Simulation summary

- Ba2AgAl in R3m: DFT-HSE06 volume per atom 43.5 Å³/atom
- niobium telluride NbTe5 in Cmcm, no. 63: DFT-r2SCAN volume per atom 34.4 Å³/atom
- Cs2PuBr4Cl2 in C2/m, no. 12: r2SCAN+rVV10 volume per atom 34.7 Å³/atom
- YAgOS in R-3m, no. 166: DFT-r2SCAN volume per atom 17.4 Å³/atom
- indium gallium nitride InGa3N4 in R3m, no. 160: DFT-r2SCAN volume per atom 12.4 Å³/atom
- CaLa2Cu6 in P6/mmm: DFT-r2SCAN volume per atom 20.3 Å³/atom
- gallium niobium oxide GaNb3O9 in Pmc2_1, no. 26: DFT-HSE06 volume per atom 12.0 Å³/atom
- potassium metasilicate in Cmcm, no. 63: DFT-HSE06 volume per atom 16.8 Å³/atom; vs lab value: K2SiO3 (P21/c): volume = 16.80 Å³/atom (diffraction)
- Sr4P2O in P21/m: r2SCAN+rVV10 volume per atom 28.2 Å³/atom
- Ti-Ta-W compound Ti2TaW3 in Cmmm, no. 65: vdW-DF-C09 volume per atom 16.0 Å³/atom
- Ag2BeGeO4 in I-4: DFT-r2SCAN volume per atom 11.8 Å³/atom
- CFN in I4mm, at 4 GPa: optB86b-vdW volume per atom 12.8 Å³/atom
- barium cadmium bismuth bromide BaCdBiBr in P4/nmm, no. 129: vdW-DF-C09 volume per atom 30.8 Å³/atom
- Cu-Ga compound Cu3Ga in Fm-3m, no. 225: DFT-r2SCAN volume per atom 12.2 Å³/atom
- V-Fe compound V6Fe7 in R-3m, no. 166: DFT-r2SCAN volume per atom 12.3 Å³/atom
- Ba3AlN3 in P21/c: r2SCAN+rVV10 volume per atom 19.3 Å³/atom